Nd$_{2}$O$_{2}$Se (P$\bar{3}$m1), 600 K / r2SCAN meta-GGA / cubic-to-harmonic force ratio in percent at classical thermal displacements: 21 / percent of heat-carrying phonon scattering due to four-phonon processes: 10 / percentage contribution of tunneling to thermal conductivity: 3
Ag$_{3}$CsS$_{4}$V (P$\bar{4}$3m) / r2SCAN+rVV10 / magnetic moment: 0.00 μB per atom
Bi4SnSe7 (P-3m1) / r2SCAN+rVV10 / m$_{n}$* parallel to the (001) plane: 0.15 m₀ / electron effective mass along [001]: 1.1 m₀
Cl$_{6}$In$_{2}$Pu (P2$_{1}$/c) / r2SCAN+U / hull distance: 147 meV per atom / theoretical density: 3.84 g/cm³
Pr$_{3}$Tl (Pm$\bar{3}$m) / r2SCAN meta-GGA / size of the spin moment μ$_{S}$ per praseodymium atom with spin-orbit interaction, neglecting 4f moments: 0.26 Bohr magnetons / net non-4f spin moment including spin–orbit interaction: 1.19 μB per formula unit
Co$_{2}$Si$_{2}$Tm (I4/mmm) / r2SCAN meta-GGA (remark: metallic, and in good metals electrons carry most of the heat) / bulk modulus divided by modulus of rigidity: 1.49 / compressional wave velocity: 6.22 km/s / speed of sound (transverse waves): 3.70 km/s / Debye sound velocity v$_{D}$: 4.10 km/s / Debye temperature T$_{D}$: 505 K / amorphous limit of the lattice thermal conductivity: 1.3 W m-1 K-1
BaLiSr (I4mm) / PET-MAD-S 1.6 (machine-learned potential) / cell volume per atom: 47.1 A^3/atom
Mg2PaOsO8 (Cmmm) / r2SCAN meta-GGA / hole eff. mass (c direction): 0.81 m₀ / hole effective mass along the a axis: 6.2 m₀ / b-axis hole effective mass: 6.4 m₀
Sr2CuTeO6 (I4/m), at 300 K / r2SCAN meta-GGA / lattice contribution to the thermal conductivity: 2.7 W m-1 K-1 / phonon thermal conductivity of the isotopically pure crystal: 2.7 W m-1 K-1 / lattice thermal conductivity including grain-boundary scattering (100 nm grains): 2.2 W m-1 K-1 / lattice contribution to the thermal diffusivity: 1.0 mm²/s / constant-volume heat capacity: 2.65 MJ/(m³ K) / anharmonic phonon line width in % of frequency (heat-capacity-weighted average): 4.3
zinc-blende InP, $\mathrm{C_{P}}$–$\mathrm{Be_{In}}$ pair / HSE06 hybrid DFT (remark: Be_In–C_P(+3) has rearranged away from the named sites) / complex binding energy (p-type limit, E$_{F}$ = E$_{v}$, isolated defects minus complex): 0.84 eV
Br$_{8}$CeLi$_{2}$Pb (P$\bar{1}$) / HSE06 hybrid DFT / theoretical smallest direct band-gap energy E$_{g}$,dir: 1.85 eV / theoretical band gap in the presence of spin-orbit coupling: 1.64 eV / theoretical SOC-corrected minimum direct gap: 1.68 eV
CaHf3Zr2N6 (C2/m) / r2SCAN meta-GGA / optical dielectric constant (real part, 633 nm): -10 / imaginary part of the relative permittivity at 633 nm: 5.4
Ga$_{2}$LaPd$_{4}$Y (P$\bar{6}$m2) / r2SCAN meta-GGA / La 5d PDOS per atom integrated over occupied states: 2.0 / La 5d-band center vs. E$_{F}$ (occupied states): -2.51 eV / La 4f PDOS per atom integrated over occupied states: 0.2 / La 4f-band center vs. E$_{F}$ (occupied states): -2.37 eV / Y 4d PDOS per atom integrated over occupied states: 1.9 / Y 4d-band center vs. E$_{F}$ (occupied states): -2.69 eV
Ca2CuRh3O8 (Cm) / r2SCAN meta-GGA / spacing between the uppermost valence band and the next one of like spin: 0.02 eV
Ag$_{3}$O$_{3}$Sb (P$\bar{3}$1m) / r2SCAN+rVV10 / magnetic moment: 0.00 μB per atom
Sr4Sn4O11 (P1) / r2SCAN meta-GGA / theoretical smallest direct band-gap energy E$_{g}$,dir: 1.70 eV
Br$_{11}$CsNb$_{4}$ (Pmma), point defect $\mathrm{Te_{Br}}$, Wyckoff position 4j (0.09, 0.5, 0.22), chemical potential limit giving the lowest defect formation energy / r2SCAN+rVV10 with HSE06 band edges / E$_{form}$ (E$_{F}$ at midgap): 0.13 eV
YZr2N3 (P-3m1) / r2SCAN meta-GGA / theoretical density: 6.80 g/cm³ / decomposition energy (negative if stable): 9 meV per atom / D(E$_{F}$): 0.26 per eV per atom
Cu$_{2}$F$_{8}$NaYb (I422) / r2SCAN+U / hull distance: 0.0 meV per atom / theoretical density: 5.48 g/cm³ / E$_{form}$ (SOC): -2.860 eV per atom
C$_{13}$H$_{18}$O$_{6}$ (C2) / r2SCAN+rVV10 / hole eff. mass (c direction): 2.0 m₀
PrFeO3 (Pnma) / r2SCAN+U / nearest-neighbour Fe–O distance: 2.01 Å / nearest-neighbour Pr–O distance: 2.39 Å
argyrodite Cu$_{8}$S$_{6}$Si / r2SCAN meta-GGA / theoretical band gap: 1.14 eV [experiment: Cu8S6Si (phase matching PDF 00-039-1198, Pmn21): band gap = 1.84 eV (film, photoluminescence)]
MnO$_{6}$PtSb (Pc) / r2SCAN+U and HSE06 / elastic stiffness C44: 104 GPa / elastic stiffness C55: 103 GPa / elastic stiffness C66: 147 GPa / elastic stiffness C15: 3.0 GPa / elastic stiffness C25: 2.3 GPa / elastic stiffness C35: -3.7 GPa
Ca$_{2}$Ga$_{2}$LaZn$_{2}$ (R$\bar{3}$m) / r2SCAN meta-GGA / La quadrupolar coupling constant C$_{Q}$ (absolute value): 7.05 MHz / max. NQR freq. (La): 1.51 MHz / main component V$_{zz}$ of the EFG tensor at Zn: 8.30 ×10²¹ V/m² / Zn-site field-gradient asymmetry parameter: 0.00 / Zn quadrupolar coupling constant C$_{Q}$ (absolute value): 24.5 MHz / max. NQR freq. (Zn): 7.34 MHz